{"formula": "elpasolite Rb2NaCrF6", "xc": "DFT (HSE06)", "HSE06 band gap before the G0W0 quasiparticle correction [eV]": 5.85}
{"formula": "LiTlRhF6", "sg": "#35", "xc": "r2SCAN meta-GGA", "number of electrons in occupied 6s states per Tl atom": 1.3, "occupied Tl 6s band centre relative to the VBM [eV]": -3.51, "number of electrons in occupied 6p states per Tl atom": 0.5, "occupied Tl 6p band centre relative to the VBM [eV]": -5.14, "number of electrons in occupied 4d states per Rh atom": 7.0, "occupied Rh 4d band centre relative to the VBM [eV]": -2.35}
{"formula": "Ta3O8", "sg": "#51", "case": "-1.5% uniaxial strain along [010]", "xc": "HSEsol", "volume per atom [Å^3/atom]": 13, "observed": "unstrained Ta3O8 (Pmma): volume 13.02 Å³/atom (diffraction)"}
{"formula": "NiTaO(PO4)2", "sg": "Pnma", "xc": "r2SCAN+U", "unsigned on-site spin magnetic moment (Ni, w/ SOC) [Bohr magnetons]": 1.80}